DFT results

formula & space group & system & observed & theory & result \\
\hline
monoclinic In2Te & C2/m & - & In2Te (phase not stated): formation enthalpy -0.275 eV/atom (298 K) & PBEsol & ΔHf -0.1 eV atom⁻¹ \\
PbCd2SnSe4 & Pmmm & - & - & r2SCAN & crystal density 7.023 g/cm3; avg. NN distance rNN 2.930 angstrom; cell length a 4.166 angstrom; unit cell dimension b 5.889 angstrom; unit cell dimension c 8.352 angstrom; mean distance d_avg of the 6 nearest atoms from the Se site 2.948 angstrom \\
monoclinic Hg2Sb3I & C2/c & 121Sb Mössbauer spectrum & - & r²SCAN+rVV10 & mean isomer shift δ with respect to InSb -1.59 mm/s \\
SiS2 & P21/c & - & SiS2 (I-42d): volume 21.34 Å³/atom (diffraction) & r²SCAN+rVV10 & atomic volume 23 A^3/atom \\
monoclinic Sc6Bi3Sb2Te & C2/m & - & - & r²SCAN+rVV10 & Fermi-level density of states 0.25 per eV per atom \\
α-PbNi(SeO3)2 & - & - & - & r²SCAN+U & average nickel spin moment with its induced spin polarisation included 2 μ_B \\
orthorhombic ScNiCu & Cmcm & - & - & r2SCAN & volume-normalized absorption cross section of a small nanosphere in water (400–700 nm) 17 μm²/μm³; volume-normalized absorption cross section of a small nanosphere in water (700–1350 nm) 5.8 μm²/μm³ \\
Au6GaSn & R-3 & - & - & r2SCAN & Au 5d electron count per atom (filled states) 9.7; EF-referenced center of mass of the occupied Au 5d partial DOS -4.83 eV; Ga 4s electron count per atom (filled states) 1.4; EF-referenced center of mass of the occupied Ga 4s partial DOS -7.05 eV; Ga 4p electron count per atom (filled states) 2.4; EF-referenced center of mass of the occupied Ga 4p partial DOS -4.42 eV \\
monoclinic C15H10F2N2O5 & Pc & - & - & r²SCAN+rVV10 & C 2p electron count per atom (filled states) 2.6; centroid of the occupied C 2p PDOS (E_VBM = 0) -5.01 eV; H 1s electron count per atom (filled states) 0.7; centroid of the occupied H 1s PDOS (E_VBM = 0) -5.58 eV; O 2p electron count per atom (filled states) 4.4; centroid of the occupied O 2p PDOS (E_VBM = 0) -3.46 eV \\
tetragonal MgNi2O4 & I4_1/a & calculated at 600 K & - & r²SCAN+U & lattice thermal conductivity along the a axis 9.6 W/m-K; lattice thermal conductivity along the b axis 9.6 W/m-K; lattice thermal conductivity along the c axis 11 W/m-K \\
monoclinic Be31InPTe31 & Cm & - & - & r2SCAN & crystal density 4.98 g/cm3; cohesive energy 3.48 eV atom⁻¹ \\
rhombohedral InTi4N3 & R-3m & - & - & r2SCAN & rigidity modulus 125 GPa; elastic modulus 311 GPa \\